[r2SCAN] zinc-blende InP (F-43m), N on P's site next to a vacancy of In (remark: N_P–v_In can rearrange into a lower defect): transition level above valence band (-2/-3) = 0.65 eV
[r2SCAN] HfNi5 (F-43m): absorption of a small sphere in water (400 to 700 nm) = 17 μm²/μm³, absorption of a small sphere in water (700 to 1350 nm) = 3.4 μm²/μm³
[r2SCAN+rVV10] rhombohedral KTbS2 (R-3m): isochoric specific heat at 298 K = 0.357 J/(g K)
[r2SCAN+rVV10] non-crystalline Si0.63Zn0.25Al0.12Ox (remark: a learned potential made the glass): harmonic heat capacity (100 K) = 0.260 J/(g K), harmonic heat capacity (150 K) = 0.391 J/(g K), harmonic heat capacity (200 K) = 0.500 J/(g K), harmonic heat capacity (250 K) = 0.589 J/(g K), harmonic heat capacity (300 K) = 0.662 J/(g K), harmonic heat capacity (400 K) = 0.772 J/(g K)
[r2SCAN + SOC] SrFeC (P4/nmm): magnetic anisotropy constant = 0.12 MJ/m³, magnetic anisotropy energy = 0.040 meV per magnetic atom
[HSE06+D3] triclinic InSeCl7 (P1), at 1 GPa: volume = 27.8 Å³/atom
[r2SCAN] K5Pr4Si4O16F (I-4): strongest Raman line = 843 cm-1, strongest Raman line percent of area = 16, strongest Raman line efficiency = 25 ×10⁻⁹ per cm per sr, total Raman efficiency = 160 ×10⁻⁹ per cm per sr, mean electronic permittivity = 3.08
[r2SCAN] tetragonal YPd4In8 (I4/mmm): absorption of a small sphere in water (400 to 700 nm) = 15 μm²/μm³, absorption of a small sphere in water (700 to 1350 nm) = 4.4 μm²/μm³
[r2SCAN] tetragonal TlSb4F13 (I-4): rms displacement along one axis at 298 K (Tl) = 0.204 Å, rms displacement along one axis at 298 K (Sb) = 0.144 Å, rms displacement along one axis at 298 K (F) = 0.174 Å
[r2SCAN+rVV10] orthorhombic TaRuS4 (Pmn21): resistivity times mean free path along worst axis = 290 ×10⁻¹⁶ Ω m²
[r2SCAN] monoclinic Sc2CO (C2/c): elastic constant (C44) = 144 GPa, elastic constant (C55) = 143 GPa, elastic constant (C66) = 133 GPa, elastic constant (C15) = -3.0 GPa, elastic constant (C25) = 0.9 GPa, elastic constant (C35) = -1.3 GPa
[BLYP] β-gallium(II) sulfide (remark: it relaxed far from the starting structure): calculated band gap = 1.78 eV [expt.: band gap 2.53 eV (beta polytype, hexagonal, 300 K, photomodulated reflectance)]
[r2SCAN] Mg8Pd2Pt (C2/m): electrons per atom (filled shells, Pd 4d) = 9.7, band centre from the Fermi level (filled shells, Pd 4d) = -3.29 eV, electrons per atom (filled shells, Pt 5d) = 9.5, band centre from the Fermi level (filled shells, Pt 5d) = -3.37 eV
[HSE06] monoclinic CsSrMnCl6 (C2): calculated least direct gap = 2.07 eV
[r2SCAN] La3PdCu3 (Imm2): elastic constant (C44) = 13.1 GPa, elastic constant (C55) = 10.0 GPa, elastic constant (C66) = 19.3 GPa
[r2SCAN+U] trigonal Ba3Ti2VO8 (P-3m1) (remark: has imaginary modes; without LO-TO splitting): highest zone-center phonon = 795 cm-1
[PBEsol] TaPd2 (Fmmm) (remark: doubtful: it relaxed to a cell whose proportions differ from the given one's by over 8%): elastic constant C33 = 395.6 GPa, elastic constant C44 = 94.11 GPa, Poisson's ratio (Hill average) = 0.394, longitudinal speed of sound in a polycrystal = 4.641 km/s, transverse speed of sound in a polycrystal = 1.942 km/s, elastic Debye temperature = 262.1 K
[PBEsol] SrNb7O9 (P4/mmm), neutral Nb vacancy (site 1 of 3), 34-atom cell: density of states within about 0.4 eV of the Fermi level = 0.249 states/eV per atom
[LDA (VWN)] rhombohedral AsSb2Te4 (R-3m): density of states within about 0.2 eV of the Fermi level = 0.567 states/eV per atom
[HSE06] Ti3V2O9 (C2/c): sizes of the largest moments within atomic spheres (V) = 1.44 μB
[r2SCAN] orthorhombic K2B4O5(OH)4 (Pbcn): electron effective mass = 0.65 m_e
[HSE06 + SOC] triclinic ordered Ga0.5Al1.5O3 (P-1), mobile electrons: Seebeck coefficient at 600 K (doping 1e+18 per cm³) = -456 μV/K, Seebeck coefficient at 600 K (doping 1e+19 per cm³) = -262 μV/K, Seebeck coefficient at 600 K (doping 1e+20 per cm³) = -99 μV/K
[r2SCAN] tetragonal BaPdAuGa2 (P4/nmm): quadrupole coupling size (Pd) = 53.0 MHz, highest NQR line (Pd) = 15.9 MHz
[r2SCAN+U] orthorhombic MnCr2VO8 (Cmmm): wavelength (dip in reflectance) = 550 nm, reflectance (dip in reflectance) = 22 %
[r2SCAN] tetragonal Ti4CrMoNi2 (P4/mmm): density = 6.743 g/cm³, mean distance to the nearest neighbour = 2.631 Å, lattice constant a = 4.333 Å, lattice constant c = 5.990 Å, mean distance from the Ni site to its 8 nearest neighbours = 2.640 Å
[r2SCAN] hexagonal scandium trialuminide (ScAl3) (P63/mmc) (remark: metallic, and in good metals electrons carry most of the heat): electronic thermal conductivity by Wiedemann Franz at 300 K = 67 W/(m K), bulk over shear modulus = 1.25, longitudinal sound speed = 7.90 km/s, transverse sound speed = 4.92 km/s, mean sound speed = 5.42 km/s, Debye temperature = 627 K, minimum lattice thermal conductivity = 1.5 W/(m K)
[HSE12] rhombohedral ordered Mg0.5Cd0.5InCl3 (R3): calculated smallest direct gap = 4.488 eV
[HSE06] tetragonal CaMnF4 (I4/mcm): sizes of the largest moments within atomic spheres (Mn) = 4.30 μB
[r2SCAN] Sc5CAs2 (Pbam): interband ε2 (0.5 eV) = 49, interband ε2 (0.75 eV) = 29, interband ε2 (1 eV) = 23, interband ε2 (1.25 eV) = 14, interband ε2 (1.5 eV) = 12, interband ε2 (2 eV) = 8.2
[r2SCAN] monoclinic FePt7Cu4 (C2/m): resistivity times mean free path along worst axis = 20.8 ×10⁻¹⁶ Ω m², spin polarisation of current = 37 %
[PBEsol] NbMnIrAl (F-43m), (110) surface, 4.3 Å film: surface energy = 2.41 J/m2
[r2SCAN] alpha-Ta2C (P-3m1), (0001) surface: work function = 4.95 eV